{"formula": "α-vanadia", "xc": "r2SCAN+rVV10", "average linear thermal expansion coefficient at 200 K [10⁻⁶/K]": 11.7, "average linear thermal expansion coefficient at 300 K [10⁻⁶/K]": 12.6, "average linear thermal expansion coefficient at 400 K [10⁻⁶/K]": 13.0, "expt.": "linear thermal expansion coefficient 17.2 10⁻⁶/K (303 to 902 K, X-ray powder diffraction)"}
{"formula": "2H-aluminium nitride", "xc": "r2SCAN meta-GGA", "average linear thermal expansion coefficient at 1000 K [10⁻⁶/K]": 5.7, "average linear thermal expansion coefficient at 1300 K [10⁻⁶/K]": 5.9}
{"formula": "BaAu2O4", "sg": "I4_1/a", "xc": "r2SCAN meta-GGA", "average linear thermal expansion coefficient at 1000 K [10⁻⁶/K]": 9.3, "average linear thermal expansion coefficient at 1300 K [10⁻⁶/K]": 9.3}
{"formula": "B13C2", "sg": "R-3m", "xc": "r2SCAN meta-GGA", "average linear thermal expansion coefficient at 100 K [10⁻⁶/K]": 0.0, "average linear thermal expansion coefficient at 200 K [10⁻⁶/K]": 0.8, "average linear thermal expansion coefficient at 300 K [10⁻⁶/K]": 2.3, "average linear thermal expansion coefficient at 400 K [10⁻⁶/K]": 3.5, "average linear thermal expansion coefficient at 500 K [10⁻⁶/K]": 4.4, "average linear thermal expansion coefficient at 700 K [10⁻⁶/K]": 5.3, "expt.": "linear thermal expansion coefficient 4.4 10⁻⁶/K (along c, 293 to 708 K, X-ray diffraction)"}